Computed values

* orthorhombic SnSe (space group Pnma), +0.75% uniaxial strain along [001]: vdW-DF-C09 theoretical bandgap energy 0.67 eV [observed: unstrained SnSe (orthorhombic (GeS-type, Pnma)): band gap = 0.99 eV (single crystal, 20 K, x-polarised optical absorption)]
* rhombohedral Bi2S2Se (space group R-3m): HSE06+D3(BJ) softest optical mode frequency at q = 0 (negative if unstable) 46.00 cm^-1
* rhombohedral SnRhRu2Sc4 (space group R-3m): r²SCAN electric field gradient (EFG) Vzz at ruthenium nuclei -1.96 ×10²¹ V/m², EFG asymmetry (Ru) 0.00, absolute value of the nuclear quadrupole coupling constant of ruthenium 21.8 MHz, highest NQR transition frequency for Ru 6.55 MHz, electric field gradient (EFG) Vzz at rhodium nuclei 2.52 ×10²¹ V/m², EFG asymmetry (Rh) 0.00
* rhombohedral Bi2Se2Te (space group R3m), free-standing 2D crystal, 2 layers: HSE06+D3 energy of cleavage 0.26 J/m2
* CsAuSe3 (space group C2/c), +3.6% shear strain between [001] and [010]: DD-r2SCANH theoretical smallest direct gap 1.992 eV
* orthorhombic CdEu2P2 (space group Cmc21): r2SCAN+rVV10 Drude plasma frequency 0.65 eV, root mean square (RMS) electron velocity on the Fermi surface 2.07 ×10⁵ m/s, ρλ 273 ×10⁻¹⁶ Ω m², lowest free-carrier plasma energy 0.37 eV, Drude plasma energy (maximum over directions) 0.98 eV, ρλ product along the best axis 133 ×10⁻¹⁶ Ω m²
* trigonal InSiO3 (space group P-31m): r²SCAN avg. Bader charge (In) 1.37 e, avg. Bader charge (Si) 3.33 e, avg. Bader charge (O) -1.57 e
* trigonal TlCs2Sb2Cl9 (space group P-3m1), 121Sb Mössbauer spectroscopy: r2SCAN+rVV10 Sb isomer shift δ (vs. InSb) -9.61 mm/s, quadrupole coupling eQV_zz at the Sb site 1.96 mm/s, electric field gradient (EFG) Vzz at antimony nuclei -4.47 ×10²¹ V/m², EFG asymmetry (Sb) 0.00
* tetragonal GaCd2KO4 (space group I-42m): r2SCAN shifted to the HSE06 gap long-wavelength index of refraction 1.94, ε_inf 3.76, RI at 589 nm 2.04, optical anisotropy Δn in the long-wavelength limit 0.068, optical anisotropy Δn (589 nm) 0.032, direct absorption onset at α = 1 μm⁻¹ 2.44 eV
* Cu6Cd3Sb4Se12 (space group R3): r²SCAN shear modulus μ 20 GPa, modulus of elasticity 52 GPa
* Ca2ZnO3 (space group P-3m1): HSE theoretical smallest direct gap 4.912 eV
* V5Te8 (space group C2/m): r2SCAN+rVV10 stiffness matrix element C44 39.3 GPa, stiffness matrix element C55 39.2 GPa, stiffness matrix element C66 40.7 GPa, stiffness matrix element C15 -0.9 GPa, stiffness matrix element C25 -5.5 GPa, stiffness matrix element C35 6.0 GPa
* tetragonal SnCuNi (space group I4mm), at 8 GPa: SevenNet-l3i5 (machine-learned potential) V/N 13.9 Å3/atom
* tetragonal W2Sr3N6 (101) (space group I4/mmm), terminated by WN over N: r²SCAN average surface stress (fxx + fyy)/2 (positive in tension) 3.4 N/m
* cubic AlIrZrMg (space group F-43m): r²SCAN (remark: signs depend on the cell's orientation) frequency-doubling coefficient d14 -13.4 pm/V
* monoclinic Co2Ba2ClF7 (space group P21/m): r2SCAN+U B/G ratio 2.27, longitudinal wave velocity 4.56 km/s, transverse wave speed cT 2.40 km/s, average acoustic velocity 2.69 km/s, Debye temperature (ΘD) 318 K, minimum lattice thermal conductivity κ_min 0.82 W/(m K)